DFT results

Within DFT-r2SCAN, gold gallium chromium sulfide (AuGaCr4S8) (space group F-43m) is found to have a bulk over shear modulus of 2.40, a longitudinal sound speed of 5.60 km/s, a transverse sound speed of 2.90 km/s, a mean sound speed of 3.25 km/s, a Debye temperature of 367 K and a minimum lattice thermal conductivity of 0.92 W/(m K).

Fr2NaBiBr6 (space group Fm-3m) was studied in r²SCAN+rVV10, where its bulk over shear modulus equals 1.82, its longitudinal sound speed equals 2.59 km/s, its transverse sound speed equals 1.46 km/s, its mean sound speed equals 1.62 km/s, its Debye temperature equals 145 K and its minimum lattice thermal conductivity equals 0.28 W/(m K).

Ag7PSe6 (space group P2_13) was studied in DFT-r2SCAN, where its bulk over shear modulus equals 3.16, its longitudinal sound speed equals 3.03 km/s, its transverse sound speed equals 1.43 km/s, its mean sound speed equals 1.61 km/s, its Debye temperature equals 169 K and its minimum lattice thermal conductivity equals 0.41 W/(m K).

Within DFT-r2SCAN, In12GeBi3 (space group P4/mmm) (remark: metallic, and in good metals electrons carry most of the heat) is found to have a bulk over shear modulus of 8.05, a longitudinal sound speed of 2.50 km/s, a transverse sound speed of 0.82 km/s, a mean sound speed of 0.93 km/s, a Debye temperature of 92 K and a minimum lattice thermal conductivity of 0.25 W/(m K).

Within DFT-r2SCAN, ordered Ba0.5Sr2.5Mg2 (space group P4/mmm) (remark: metallic, and in good metals electrons carry most of the heat) is found to have a bulk over shear modulus of 1.54, a longitudinal sound speed of 3.40 km/s, a transverse sound speed of 2.01 km/s, a mean sound speed of 2.22 km/s, a Debye temperature of 190 K and a minimum lattice thermal conductivity of 0.34 W/(m K).

ZrSe2S (space group P2_1/m) was studied in r²SCAN+rVV10, where its bulk over shear modulus equals 1.94, its longitudinal sound speed equals 3.54 km/s, its transverse sound speed equals 1.95 km/s, its mean sound speed equals 2.18 km/s, its Debye temperature equals 226 K and its minimum lattice thermal conductivity equals 0.51 W/(m K).

SrGeO3 (space group P-1) was studied in DFT-r2SCAN, where its bulk over shear modulus equals 2.71, its longitudinal sound speed equals 4.85 km/s, its transverse sound speed equals 2.41 km/s, its mean sound speed equals 2.71 km/s, its Debye temperature equals 326 K and its minimum lattice thermal conductivity equals 0.88 W/(m K).

lanthanum cobalt nitride (LaCoN3) (space group P-1) was studied in DFT-r2SCAN, where its bulk over shear modulus equals 1.96, its longitudinal sound speed equals 4.60 km/s, its transverse sound speed equals 2.53 km/s, its mean sound speed equals 2.82 km/s, its Debye temperature equals 352 K and its minimum lattice thermal conductivity equals 0.94 W/(m K).

the Nb-Mo-Cr compound Nb4Mo3Cr (space group P4/mmm) was studied in DFT-r2SCAN (remark: metallic, and in good metals electrons carry most of the heat), where its bulk over shear modulus equals 2.84, its longitudinal sound speed equals 5.68 km/s, its transverse sound speed equals 2.78 km/s, its mean sound speed equals 3.12 km/s, its Debye temperature equals 367 K and its minimum lattice thermal conductivity equals 0.97 W/(m K).

(C4H4N2)(C2I2F4) (space group P-1) was studied in r²SCAN+rVV10, where its bulk over shear modulus equals 2.03, its longitudinal sound speed equals 2.68 km/s, its transverse sound speed equals 1.46 km/s, its mean sound speed equals 1.63 km/s, its Debye temperature equals 201 K and its minimum lattice thermal conductivity equals 0.53 W/(m K).

Within r²SCAN+rVV10, MnP2S6 (space group R3) is found to have a bulk over shear modulus of 1.55, a longitudinal sound speed of 4.25 km/s, a transverse sound speed of 2.50 km/s, a mean sound speed of 2.77 km/s, a Debye temperature of 300 K and a minimum lattice thermal conductivity of 0.68 W/(m K).

the Sc-Ga compound ScGa7 (space group Fm-3m) was studied in DFT-r2SCAN (remark: metallic, and in good metals electrons carry most of the heat), where its bulk over shear modulus equals 5.63, its longitudinal sound speed equals 3.69 km/s, its transverse sound speed equals 1.40 km/s, its mean sound speed equals 1.59 km/s, its Debye temperature equals 182 K and its minimum lattice thermal conductivity equals 0.53 W/(m K).

Within r²SCAN+rVV10, Sc3Te4 (space group Pbam) (remark: metallic, and in good metals electrons carry most of the heat) is found to have a bulk over shear modulus of 1.39, a longitudinal sound speed of 4.13 km/s, a transverse sound speed of 2.51 km/s, a mean sound speed of 2.77 km/s, a Debye temperature of 270 K and a minimum lattice thermal conductivity of 0.55 W/(m K).

Within DFT-r2SCAN, KSn4(PO4)3 (space group R3c) is found to have a bulk over shear modulus of 1.00, a longitudinal sound speed of 3.05 km/s, a transverse sound speed of 1.99 km/s, a mean sound speed of 2.19 km/s, a Debye temperature of 252 K and a minimum lattice thermal conductivity of 0.59 W/(m K).

AuAsTe (space group P-1) was studied in r²SCAN+rVV10 (remark: metallic, and in good metals electrons carry most of the heat), where its bulk over shear modulus equals 2.73, its longitudinal sound speed equals 2.46 km/s, its transverse sound speed equals 1.22 km/s, its mean sound speed equals 1.37 km/s, its Debye temperature equals 138 K and its minimum lattice thermal conductivity equals 0.31 W/(m K).

Within DFT-r2SCAN, Ni8Zn2Sn (space group C2/m) (remark: metallic, and in good metals electrons carry most of the heat) is found to have a bulk over shear modulus of 2.60, a longitudinal sound speed of 5.46 km/s, a transverse sound speed of 2.75 km/s, a mean sound speed of 3.09 km/s, a Debye temperature of 405 K and a minimum lattice thermal conductivity of 1.2 W/(m K).

the Sr-Mg-Zn compound Sr3Mg2Zn (space group P4/mmm) was studied in DFT-r2SCAN (remark: metallic, and in good metals electrons carry most of the heat), where its bulk over shear modulus equals 1.62, its longitudinal sound speed equals 3.67 km/s, its transverse sound speed equals 2.14 km/s, its mean sound speed equals 2.37 km/s, its Debye temperature equals 217 K and its minimum lattice thermal conductivity equals 0.42 W/(m K).

Within DFT-r2SCAN, α-ZrSb2 (remark: metallic, and in good metals electrons carry most of the heat) is found to have a bulk over shear modulus of 1.60, a longitudinal sound speed of 4.60 km/s, a transverse sound speed of 2.68 km/s, a mean sound speed of 2.98 km/s, a Debye temperature of 304 K and a minimum lattice thermal conductivity of 0.65 W/(m K).

yttrium zirconium germanide (YZrGe) (space group I4/mmm) was studied in DFT-r2SCAN (remark: metallic, and in good metals electrons carry most of the heat), where its bulk over shear modulus equals 1.84, its longitudinal sound speed equals 4.75 km/s, its transverse sound speed equals 2.67 km/s, its mean sound speed equals 2.97 km/s, its Debye temperature equals 311 K and its minimum lattice thermal conductivity equals 0.69 W/(m K).

Within DFT-r2SCAN, chromium selenide (Cr2Se3) (space group P-31c) (remark: metallic, and in good metals electrons carry most of the heat) is found to have a bulk over shear modulus of 1.47, a longitudinal sound speed of 4.63 km/s, a transverse sound speed of 2.76 km/s, a mean sound speed of 3.06 km/s, a Debye temperature of 333 K and a minimum lattice thermal conductivity of 0.76 W/(m K). Experimentally, Cr2Se3 (R-3) has a longitudinal speed of sound of 4.098 km/s (polycrystal, quoted from Zhang et al.) and a transverse speed of sound of 2.5 km/s (polycrystal, quoted from Zhang et al.).

ordered Sn0.25Ge0.75Te (space group Pmmm) was studied in r²SCAN+rVV10, where its bulk over shear modulus equals 1.28, its longitudinal sound speed equals 4.06 km/s, its transverse sound speed equals 2.51 km/s, its mean sound speed equals 2.77 km/s, its Debye temperature equals 272 K and its minimum lattice thermal conductivity equals 0.55 W/(m K). When Sn0.25Ge0.75Te (alloy, R3m) is measured, the longitudinal speed of sound is 3 km/s (resonant ultrasound spectroscopy) and the transverse speed of sound is 1.6 km/s (resonant ultrasound spectroscopy).

Ta5NbRu6 (space group Immm) was studied in DFT-r2SCAN (remark: metallic, and in good metals electrons carry most of the heat), where its bulk over shear modulus equals 2.80, its longitudinal sound speed equals 5.26 km/s, its transverse sound speed equals 2.59 km/s, its mean sound speed equals 2.91 km/s, its Debye temperature equals 345 K and its minimum lattice thermal conductivity equals 0.92 W/(m K).

the Ba-Mg-Zn compound BaMg2Zn9 (space group R-3m) was studied in DFT-r2SCAN (remark: metallic, and in good metals electrons carry most of the heat), where its bulk over shear modulus equals 1.89, its longitudinal sound speed equals 4.28 km/s, its transverse sound speed equals 2.38 km/s, its mean sound speed equals 2.65 km/s, its Debye temperature equals 303 K and its minimum lattice thermal conductivity equals 0.74 W/(m K).

Within DFT-r2SCAN, lanthanum palladium germanide (La2Pd5Ge) (space group I4mm) (remark: metallic, and in good metals electrons carry most of the heat) is found to have a bulk over shear modulus of 6.05, a longitudinal sound speed of 3.24 km/s, a transverse sound speed of 1.19 km/s, a mean sound speed of 1.35 km/s, a Debye temperature of 148 K and a minimum lattice thermal conductivity of 0.42 W/(m K).

silver tantalum fluoride (AgTaF6) (space group P4_2/mcm) was studied in DFT-r2SCAN, where its bulk over shear modulus equals 9.95, its longitudinal sound speed equals 2.84 km/s, its transverse sound speed equals 0.85 km/s, its mean sound speed equals 0.96 km/s, its Debye temperature equals 117 K and its minimum lattice thermal conductivity equals 0.42 W/(m K).

Within r²SCAN+rVV10, C4H6N4O (space group P2_1/c) is found to have a bulk over shear modulus of 2.37, a longitudinal sound speed of 4.70 km/s, a transverse sound speed of 2.44 km/s, a mean sound speed of 2.74 km/s, a Debye temperature of 388 K and a minimum lattice thermal conductivity of 1.2 W/(m K).

Within r²SCAN+rVV10, Sr2Sb2O2Te3 (space group C2/m) is found to have a bulk over shear modulus of 1.86, a longitudinal sound speed of 3.38 km/s, a transverse sound speed of 1.89 km/s, a mean sound speed of 2.11 km/s, a Debye temperature of 209 K and a minimum lattice thermal conductivity of 0.44 W/(m K).

Nd2Co2SiC (space group Immm) was studied in DFT-r2SCAN (remark: metallic, and in good metals electrons carry most of the heat), where its bulk over shear modulus equals 2.71, its longitudinal sound speed equals 4.81 km/s, its transverse sound speed equals 2.39 km/s, its mean sound speed equals 2.68 km/s, its Debye temperature equals 306 K and its minimum lattice thermal conductivity equals 0.78 W/(m K).

Fe2Ni2Cu (space group C2/m) was studied in DFT-r2SCAN (remark: metallic, and in good metals electrons carry most of the heat), where its bulk over shear modulus equals 2.76, its longitudinal sound speed equals 5.65 km/s, its transverse sound speed equals 2.79 km/s, its mean sound speed equals 3.13 km/s, its Debye temperature equals 416 K and its minimum lattice thermal conductivity equals 1.2 W/(m K).

YSbTe (space group Pnma) was studied in r²SCAN+rVV10, where its bulk over shear modulus equals 1.57, its longitudinal sound speed equals 4.24 km/s, its transverse sound speed equals 2.49 km/s, its mean sound speed equals 2.76 km/s, its Debye temperature equals 270 K and its minimum lattice thermal conductivity equals 0.55 W/(m K).

the Cs-Pb compound CsPb (space group I4_1/acd) was studied in DFT-r2SCAN, where its bulk over shear modulus equals 1.78, its longitudinal sound speed equals 1.80 km/s, its transverse sound speed equals 1.02 km/s, its mean sound speed equals 1.13 km/s, its Debye temperature equals 92 K and its minimum lattice thermal conductivity equals 0.16 W/(m K).

Within r²SCAN+rVV10, Ba5BiSbO2 (space group P4/mmm) is found to have a bulk over shear modulus of 2.51, a longitudinal sound speed of 3.30 km/s, a transverse sound speed of 1.68 km/s, a mean sound speed of 1.89 km/s, a Debye temperature of 174 K and a minimum lattice thermal conductivity of 0.36 W/(m K).